DFT results

Cu₂InGaSe₄ (space group I4̄, #82) was studied in PET-OMAD-S (machine-learned potential), where its B0 equals 63 GPa.
Within BEEF-vdW, Hf₂ZrTeS₄Se (space group Cm, #8) is found to have a heat of formation of -1.45 eV/atom.
Within DFT-r2SCAN, Pu₂(CN₂)₃ (space group C2/m, #12) is found to have a convex hull distance ΔE_hull of 0.0 meV per atom, a cohesive energy per atom of 6.03 eV/atom, a density of 6.59 g/cm^3 and a DFT+SOC formation energy of -0.740 eV/atom.
Within r2SCAN+rVV10, P₂NHF₄ (space group P2₁/c, #14) is found to have a V/N of 13.7 A^3/atom. Experimentally, it has a volume of 15.32 Å³/atom (diffraction).
The neutral Laᵢ defect in La₄Pt (space group I4/m, #87) (simulation box of 25 atoms) was studied in DFT-HSE06, where its density of states N(E) averaged over approximately EF ± 0.4 eV equals 0.921 states/eV per atom.
Within DFT (LDA), AgSe (space group C2/m) (remark: doubtful: it relaxed to a cell whose proportions differ from the given one's by over 8%) is found to have a calculated electronic band gap of 0.00 eV.
Ta₂W₂Ir (space group I4/mmm, #139) was studied in DFT-PBEsol, where its density of states N(E) averaged over approximately EF ± 0.2 eV equals 0.728 states/eV per atom, its VRH shear modulus G equals 81.38 GPa, its E_VRH equals 223.0 GPa, its elastic constant C11 equals 362.6 GPa, its elastic constant C12 equals 291.1 GPa and its elastic constant C13 equals 214.4 GPa.
La4MgAl (space group C2/m) was studied in DFT-r2SCAN, where its average partial charge on lanthanum by Bader partitioning equals 0.52 e, its average partial charge on magnesium by Bader partitioning equals -0.57 e and its average partial charge on aluminum by Bader partitioning equals -1.53 e.